First-principles data

compound & symmetry & experiment & method & bulk modulus K [GPa] \\
\hline
Ti3Au2 & I4/mmm & - & DFT-r2SCAN & 140 \\
La4PdAu3 & Pmm2 & - & DFT-r2SCAN & 70 \\
Pd3Se2 & R32 & - & HSEsol & 109 \\
CaMoO3 & P-1 & - & r2SCAN+U & 176 \\
Ba2P2Se6 & P21/c & - & r2SCAN+rVV10 & 29 \\
ordered In0.75Al0.25Bi & Pm & - & MACE-MPA-0 (machine-learned potential) & 34 \\
TlInI2 & Amm2 & - & r2SCAN+rVV10 & 19 \\
Rb3ScBr6 & R-3 & - & SevenNet-0 (machine-learned potential) & 14 \\
AgInGeS4 & I-4 & - & r2SCAN+rVV10 & 40 \\
Sc4Pt5Zn & P4/mmm & - & DFT-r2SCAN & 156 \\
C7H17Br2MnNO4 & P21 & - & r2SCAN+rVV10 & 15 \\
CsAuZnTe2 & Cmme & - & DFT-PBEsol & 19 \\
kappa-phase Hf9Mo4P & - & - & DFT-r2SCAN & 147 \\
BaSr2Zn & I4/mmm & - & DFT-r2SCAN & 15 \\
Co7Sn & Fm-3m & - & PET-OMat-S (machine-learned potential) & 159 \\
Cs2NaInI4 & P2/m & - & DFT-PBEsol & 13 \\
cesium thiocyanate (CsSCN) & Pnma & bulk modulus 13.2 GPa (adiabatic) & r2SCAN+D4 & 14 \\
TiNbCu & P4/nmm & - & PET-OMat-S (machine-learned potential) & 135 \\
Gd5Sc3O12 & P1 & - & DFT-r2SCAN & 152 \\
HfNb2TaC4 & Pmm2 & - & DFT-PBEsol & 308 \\
CsLiCdS2 & P3m1 & - & DFT-PBEsol & 35 \\
YbRe2 & P63/mmc & - & DFT-r2SCAN & 208 \\
Nb3VMn4 & P4/mmm & - & DFT-r2SCAN & 144 \\
TaRuCoGa & P-43m & - & MACE-MPA-0 (machine-learned potential) & 258 \\